DFT-r2SCAN predicts that tetragonal MgAgAu₁₄ (space group #123) has a cell volume per atom of 17.4 A^3/atom.

DFT-r2SCAN predicts that hexagonal SrRh₆B₄ (space group #191) has a cell volume per atom of 14.1 A^3/atom.

r2SCAN+U gives monoclinic SrNp₄O₁₂ (space group #12) a cell volume per atom of 17.2 A^3/atom.

DFT-r2SCAN predicts that rhombohedral YOF (space group R-3m) has a cell volume per atom of 13.1 A^3/atom. As measured, it has a volume of 13.10 Å³/atom (diffraction).